r2SCAN+rVV10 run on monoclinic C7H14AgF3O3S4Si(10-1) (P21, #4), terminated by F over 2 H (out of H4F), a half layer of H2C4O2, O, H2F (out of H4F), SF, S, C and 2 H, from the bulk band edges finished: surface ionisation energy = 5.73 eV
HSE06 run on Ba2LaFe3O9 (P-3m1), (10-11) surface, ending in half a plane of FeO2 over Ba, from the bulk band edges finished: surface ionisation energy = 5.21 eV
HSE06 run on triclinic BaCu2SnSeS3(110) (P1, #1), terminated by SeS over Cu, from the bulk band edges finished: surface ionisation energy = 5.86 eV
r2SCAN+rVV10 run on tetragonal BeSnSb2(001) (I-42d, #122), terminated by a half layer of Sb over BeSn, from the bulk band edges finished: surface ionisation energy = 4.81 eV
r2SCAN run on CaNb2O(P4O13)(P2O7) (C2/m), (11-1) surface, ending in half a plane of O over Ca, from the bulk band edges finished: surface ionisation energy = 9.00 eV
optB88-vdW run on α-LiNbWO6(100), d_slab = 4.7 Å finished: surface ionisation energy = 7.83 eV
HSE06 run on monoclinic ordered AgAlSe0.5S1.5(20-1) (C2, #5), terminated by Ag over S, from the bulk band edges finished: surface ionisation energy = 6.45 eV
r2SCAN run on CuAu2TaTe4 (P-42c), (001) surface finished: surface ionisation energy = 4.72 eV
r2SCAN+rVV10 run on orthorhombic Ca5P3(100) (Pnma, #62) finished: surface ionisation energy = 2.56 eV
SCAN+rVV10 run on monoclinic ordered In0.5Ga0.5Se (C2/m, #12), freestanding sheet, 2-layer slab finished: surface ionisation energy = 5.83 eV
r2SCAN run on hexagonal yttrium monoaluminate(10-10) (P63/mmc, #194) finished: surface ionisation energy = 5.50 eV
r2SCAN run on triclinic Ga(SO4)F(011) (P-1, #2), terminated by O over S, from the bulk band edges finished: surface ionisation energy = 10.40 eV
HISS+SOC run on orthorhombic ordered In0.4Ga0.2Al0.4As(010) (Imm2, #44), d_slab = 4.1 Å finished: surface ionisation energy = 5.92 eV
HSE06 run on rhombohedral CdGaSbSe(11-20) (R3m, #160), terminated by CdGaSbSe over CdGaSbSe, from the bulk band edges finished: surface ionisation energy = 5.15 eV
HSE06 run on rhombohedral CdS (cadmium monosulfide) (R3m, #160), (01-12) face, terminated by a half layer of S over Cd, from the bulk band edges finished: surface ionisation energy = 7.21 eV; vs expt.: CdS (P63mc): surface ionisation energy = 7.26 eV (photoemission)
r2SCAN+rVV10 run on CoTeBr (C2/m), sheet, 3 layers finished: surface ionisation energy = 5.39 eV
r2SCAN run on orthorhombic RhPS(100) (Pca21, #29), terminated by PS over Rh, from the bulk band edges finished: surface ionisation energy = 5.93 eV
r2SCAN+rVV10 run on cubic Ca6ZrSe8(210) (Fm-3m, #225), terminated by Se over Ca4Se2, from the bulk band edges finished: surface ionisation energy = 5.08 eV
r2SCAN run on orthorhombic NaHoGeO4(110) (Pnma, #62), terminated by 2 O over GeO2, from the bulk band edges (remark: 4f levels left out) finished: surface ionisation energy = 6.87 eV
r2SCAN run on tetragonal WOF4 (tungsten(VI) oxytetrafluoride) (I4, #79), (110) face finished: surface ionisation energy = 10.40 eV
r2SCAN run on CoAsS (Pca21), (100) surface, ending in AsS over 2 Co, from the bulk band edges finished: surface ionisation energy = 5.65 eV
r2SCAN run on orthorhombic BaIn2Te4(011) (Cccm, #66) finished: surface ionisation energy = 5.75 eV
HSE06 run on rhombohedral Sb2TeSe2(01-15) (R-3m, #166), terminated by Se over Sb2Te, from the bulk band edges finished: surface ionisation energy = 4.78 eV
r2SCAN+U run on manganochromite (manganese(II) chromite), (100) face finished: surface ionisation energy = 4.88 eV